Ruddlesden–Popper Ba3Zr2O7 / HSE06 / theoretical least direct gap 4.87 eV / density 6.13 g/cm³ / energy above competing phases -3 meV/atom
HgAu2S2 (Cmce) / HSE06 / theoretical least direct gap 2.64 eV
NaAg3O2 (Ibam, No. 72) / HSE06 / theoretical least direct gap 1.78 eV
AgCuS (Cmcm) / HSE06 / theoretical least direct gap 1.21 eV / density 5.86 g/cm³ / energy above competing phases -7 meV/atom [measured: density = 6.26 g/cm³ (stromeyerite); AgCuS (room-temperature orthorhombic (beta), Cmc21): band gap = 1.25 eV (powder, 300 K, diffuse reflectance)]
strontium metatantalate (Cmcm, No. 63) / HSE06 / theoretical least direct gap 3.96 eV [measured: SrTa2O6 (orthorhombic, Pnma): band gap = 4.4 eV]
silver(I) cyanide (R3m, No. 160) / HSE06 / theoretical least direct gap 4.92 eV
K2MnN2H2 (Ibam, No. 72) / r²SCAN / theoretical least direct gap 0.87 eV
CaMgZnN2 (P-3m1, No. 164) / HSE06 / theoretical least direct gap 2.41 eV [measured: CaMgZnN2 (alloy, P-3m1): band gap = 2.45 eV (300 K, band-to-band photoluminescence peak)]
BeAlReO6 (P1, No. 1) / r²SCAN+rVV10 / theoretical least direct gap 4.11 eV
CsPb2CoO6 (P-31m, No. 162) / HSE06 / theoretical least direct gap 2.90 eV
RaSr2I2Br4 (P-3m1, No. 164) / vdW-DF3-opt2 / theoretical least direct gap 3.95 eV
lithium zinc phosphide (P63mc, No. 186) / HSE06 / theoretical least direct gap 2.06 eV